DFT results

hybrid DFT (HSE06) predicts that monoclinic GaSbS4 (P2/m, monoclinic) has a calculated least direct gap of 1.36 eV. hybrid DFT (HSE06) predicts that ZnSiO3 (Ibam) has a calculated least direct gap of 5.79 eV and a calculated band gap with spin-orbit coupling of 5.70 eV. hybrid DFT (HSE06) gives triclinic C15H17NO2 (P-1, triclinic) a calculated least direct gap of 4.28 eV and a calculated band gap with spin-orbit coupling of 4.28 eV. hybrid DFT (HSE06) predicts that mullite-type Bi2Ga4O9 has a calculated least direct gap of 4.28 eV and a calculated band gap with spin-orbit coupling of 4.08 eV. In experiments on it, the band gap is 2.75 eV (powder). hybrid DFT (HSE06) predicts that BaICl (Pnma) has a calculated least direct gap of 4.65 eV, a calculated band gap with spin-orbit coupling of 4.40 eV and a calculated least direct gap with spin-orbit coupling of 4.40 eV. r2SCANh gives CoAuO2 (P63/mmc) a calculated least direct gap of 2.18 eV, a density of 10.99 g/cm³ and an energy above competing phases of -54 meV/atom. hybrid DFT (HSE06) predicts that rhombohedral Li2ZrTeO6 (R3, rhombohedral) has a calculated least direct gap of 5.21 eV and a calculated band gap with spin-orbit coupling of 4.87 eV. In the lab, Li2ZrTeO6 (R3) shows a band gap of 4.06 eV. hybrid DFT (HSE06) gives LiH2As3O9 (P21/c) a calculated least direct gap of 5.23 eV and a calculated band gap with spin-orbit coupling of 5.23 eV. hybrid DFT (HSE06) predicts that monoclinic Cu2Ti3O8 (C2/m, monoclinic) has a calculated least direct gap of 3.74 eV. hybrid DFT (HSE06) gives monoclinic Na4BeH6 (Cc, monoclinic) a calculated least direct gap of 5.41 eV and a calculated band gap with spin-orbit coupling of 5.39 eV. DFT (r2SCAN) gives orthorhombic Zr2SiN4 (Pnma, orthorhombic) a calculated least direct gap of 1.30 eV. HSE06+D3 predicts that trigonal CaSb4Te7 (P-3m1, trigonal) has a calculated least direct gap of 0.45 eV, a calculated band gap with spin-orbit coupling of 0.00 eV, a density of 6.43 g/cm³ and an energy above competing phases of 28 meV/atom.